Calculated properties

compound & symmetry & case & method & remark & result & experiment \\
\hline
CsPd2F5 & Imma & - & r2SCAN and HSE06 & - & centre of the most intense infrared absorption band 506 cm-1; absolute infrared intensity of the most intense band 508 km/mol; total infrared intensity 1609 km/mol; highest polar longitudinal optical phonon frequency 570 cm-1 & - \\
Mg2Ga2Te5 & P-3m1 & at 300 K & r2SCAN+rVV10 & - & median velocity of phonons carrying heat along the best-conducting direction 1.4 km/s; median lifetime of phonons carrying heat along the best-conducting direction 12 ps & - \\
GaAl4P5 & Imm2 & P interstitial (P(i)) & r2SCAN with HSE06 band edges & - & number of unpaired spins in charge state +1 0.00; number of unpaired spins in charge state 0 1; number of unpaired spins in charge state -1 0.00 & - \\
HfNiP & P-6m2 & - & r2SCAN & metallic, and in good metals electrons carry most of the heat & electronic heat conductivity λe at room temperature by the Wiedemann–Franz–Lorenz law 16 W/(m·K); B/G 1.89; longitudinal sound velocity 5.66 km/s; shear wave velocity 3.15 km/s; average sound velocity 3.51 km/s; Debye temperature θD 430 K; κ_min 1.1 W/(m·K) & - \\
Sc6Rh5Ag & Immm & - & r2SCAN & - & position of the reflectivity dip 430 nm; reflectance at the dip 29 % & - \\
Nb5In2 & C2/m & - & r2SCAN & - & optical absorption per unit volume of a small spherical particle in water between 400 and 700 nm 12 μm²/μm³; optical absorption per unit volume of a small spherical particle in water between 700 and 1350 nm 4.1 μm²/μm³ & - \\
Am & Fm-3m & - & r2SCAN & - & real part of the relative permittivity at 633 nm -0.47; ε″(633 nm) 22 & - \\
cadmium selenide (0001) contacted by lutetium & - & - & r2SCAN with HSE06 band edges & this method failed a lab check: a barrier's change between two contacts on one III–V crystal; this method failed a lab check: a barrier's change between two nitrides or other such compounds on Si or Ge & electron injection barrier -0.42 eV; hole injection barrier 1.83 eV & - \\
CuZn2GaTe4 & I-42m & - & r2SCAN & - & D_calc 5.76 g/cm^3; energy relative to competing phases 5 meV/atom; atomisation energy per atom 2.80 eV/atom & - \\
YAl3O6 & C2/c & - & r2SCAN & - & shear modulus 90 GPa; Young modulus 230 GPa & - \\
WMoTe2Se2 & P3m1 & - & r2SCAN+rVV10 & - & atomic volume 23.1 Å³/atom & - \\
Pd3Au3Te8 & R-3m & - & r2SCAN+rVV10 & - & optical absorption per unit volume of a small spherical particle in water between 400 and 700 nm 24 μm²/μm³; optical absorption per unit volume of a small spherical particle in water between 700 and 1350 nm 5.9 μm²/μm³ & - \\
perovskite YGaO3 & - & - & r2SCAN & - & average linear CTE at 100 K 3.2 ppm/K; average linear CTE at 200 K 6.5 ppm/K; average linear CTE at room temperature 8.2 ppm/K; average linear CTE at 400 K 9.1 ppm/K; average linear CTE at 500 K 9.5 ppm/K; average linear CTE at 700 K 9.9 ppm/K & - \\
melt-quenched amorphous As34Se23.6Ge23S19.4 & - & - & a learned potential & - & mass density ρm 3.972 g/cm^3; number density of atoms 35.671 atoms/nm³; average CN 2.806 & - \\
Cu2HgSiTe3Se & Cm & Hg monovacancy (VHg), in the growth that favours it most & r2SCAN+rVV10 with HSE06 band edges & - & defect formation energy ΔHD,q (q = 0, EF = EV) 1.28 eV; defect formation energy ΔHD,q (q = -1, EF = EV) 1.30 eV; defect formation energy ΔHD,q (q = -2, EF = EV) 1.39 eV & - \\
LaMgCu10 & Pmmm & - & r2SCAN & - & ε2^inter(0.5 eV) 127; ε2^inter(0.75 eV) 76; ε2^inter(1 eV) 45; ε2^inter(1.25 eV) 31; ε2^inter(1.5 eV) 19; ε2^inter(2 eV) 12 & - \\
CuIn3P2Te2 & P-4m2 & at 300 K & r2SCAN+rVV10 & - & phonon frequency below which 50% of the heat is carried for a grain size of 100 nm 55 cm-1; phonon frequency below which 90% of the heat is carried for a grain size of 100 nm 99 cm-1 & - \\
AuGa & Pnma & - & r2SCAN & - & atomic volume 17.8 Å³/atom & volume = 17.14 Å³/atom (diffraction) \\
PbCdSnBr6 & P42nm & - & r2SCAN+rVV10 & - & Sn 5s-band center vs. VBM (occupied states) -4.86 eV; 5p orbital population per Sn atom (occupied states) 1.4; 4p orbital population per Br atom (occupied states) 5.5; Br 4p-band center vs. VBM (occupied states) -2.17 eV & - \\
Zr2Ni (110) (I4/mcm) on titanium trisulfide (10-1) (P2_1/m) & - & - & r2SCAN+rVV10 & - & shortest interfacial contact distance 2.37 Å; potential step due to the interface dipole -1.40 eV & - \\
Sc3AuZn2 & P4/mmm & - & r2SCAN & - & free-carrier plasma frequency 4.09 eV; Fermi-surface rms average of vF 4.30 ×10⁵ m/s; product of electrical resistivity ρ and carrier mean free path λ 13.3 ×10⁻¹⁶ Ω m²; lowest free-carrier plasma energy 3.73 eV; Drude plasma energy (maximum over directions) 4.26 eV; resistivity scaling figure of merit ρλ for the best axis 12.5 ×10⁻¹⁶ Ω m² & - \\
La3NiInSbS6 & P1 & close pair & SOGGA & not the ground state; doubtful: the moment doesn't fit the electron count, so bands are partly filled on this k-mesh & cell spin magnetic moment 3.761 μ_B; highest spin magnetic moment among all atomic sites 1.157 μ_B & - \\
Y2ZrO5 & Pnma & - & r2SCAN & - & shear modulus 75 GPa; Young modulus 194 GPa & - \\
Au14GeSb & Amm2 & - & r2SCAN & - & Vzz(Ge) -0.66 ×10²¹ V/m²; magnitude of the Ge quadrupole coupling constant 3.14 MHz; max. NQR freq. (Ge) 0.523 MHz; Vzz(Sb) -7.57 ×10²¹ V/m²; asymmetry parameter of the electric field gradient at Sb 0.37 & - \\